Formula	Space group	Case	Functional	Result	experiment
Cu<sub>2</sub>Ge<sub>2</sub>AsP<sub>3</sub>	C2	-	r²SCAN	energy above hull 57 meV/atom; cohesive energy 3.64 eV/atom; states at Fermi level 0.50 per eV per atom; unenhanced Sommerfeld coefficient 9.44 mJ/(mol K²); density 4.76 g/cm³	-
YPd<sub>6</sub>Zn<sub>5</sub>	Cmmm	-	r²SCAN	energy above hull 48 meV/atom; cohesive energy 3.63 eV/atom; states at Fermi level 0.28 per eV per atom; unenhanced Sommerfeld coefficient 8.0 mJ/(mol K²); density 9.66 g/cm³	-
Sc<sub>2</sub>Ru<sub>2</sub>Ga	Immm	-	r²SCAN	energy above hull 86 meV/atom; cohesive energy 5.24 eV/atom; states at Fermi level 0.56 per eV per atom; unenhanced Sommerfeld coefficient 6.65 mJ/(mol K²); density 6.86 g/cm³	-
CrRhTaO<sub>6</sub>	P4<sub>2</sub>nm	-	r²SCAN+U	energy above hull 38 meV/atom; states at Fermi level 0.09 per eV per atom; unenhanced Sommerfeld coefficient 1.80 mJ/(mol K²); density 7.46 g/cm³; formation energy with spin-orbit coupling -2.230 eV/atom	-
Cr3NiN	P-4m2	on the lattice of Cr3PtN	PBEsol+DMFT	electronic heat capacity coefficient γ 31.850 mJ/(mol K²)	-
K2NiF4-type Sr<sub>2</sub>RuO<sub>4</sub>	-	at a pressure of 5 GPa	PBEsol+DMFT	electronic heat capacity coefficient γ 16.730 mJ/(mol K²)	Sr2RuO4 (I4/mmm): Sommerfeld coefficient = 38.22 mJ/(mol K²) (from 1.5 to 7 K, from the heat capacity, on a single crystal)
C<sub>6</sub>H<sub>8</sub>KN<sub>5</sub>O<sub>2</sub>	C2/c	-	r²SCAN+rVV10	vibrational entropy (50 K) 40 J/(mol K); vibrational entropy (100 K) 99 J/(mol K); vibrational entropy (200 K) 196 J/(mol K); vibrational entropy (298 K) 277 J/(mol K); vibrational entropy (600 K) 482 J/(mol K); vibrational entropy (1000 K) 686 J/(mol K)	-
Cu3Au-type TiPt<sub>3</sub>	-	-	PBEsol+DMFT	electronic heat capacity coefficient γ 2.984 mJ/(mol K²)	-
Ba<sub>3</sub>Sr<sub>4</sub>O<sub>7</sub>	R-3m	-	r²SCAN, harmonic, at constant volume	harmonic heat capacity at 298 K by r2SCAN 321 J/(mol K)	-
HfFeIrZn	F-43m	using the TiFeIrZn cell parameters	PBEsol+DMFT	electronic heat capacity coefficient γ 21.744 mJ/(mol K²)	-
CuZnAl<sub>4</sub>	I4<sub>1</sub>/amd	-	r²SCAN	energy above hull 5 meV/atom; cohesive energy 3.39 eV/atom; states at Fermi level 0.25 per eV per atom; unenhanced Sommerfeld coefficient 3.60 mJ/(mol K²); density 4.00 g/cm³	-
YCo<sub>2</sub>Si<sub>2</sub>	I4/mmm	at a pressure of 10 GPa	PBEsol+DMFT	electronic heat capacity coefficient γ 7.555 mJ/(mol K²)	-